First-principles data

Measurements on Ti (P63/mmc) at ambient pressure find a volume of 17.66 Å³/atom (diffraction). With PBE, we obtain for face-centered cubic titanium (P = 4 GPa) a mean atomic volume of 16.8 Å³/atom.

Calculations on GaInNi3S2 (R-3m, No. 166) with r2SCAN yield a theoretical E_gap of 0.00 eV.

Calculations on marcasite-type iron diphosphide (Pnnm, No. 58) with r2SCAN yield an electron band mass of 1.29 m₀.

With LDA, we obtain for Ga2Re (P6_3/mmc, No. 194) a mean atomic volume of 15.6 Å³/atom.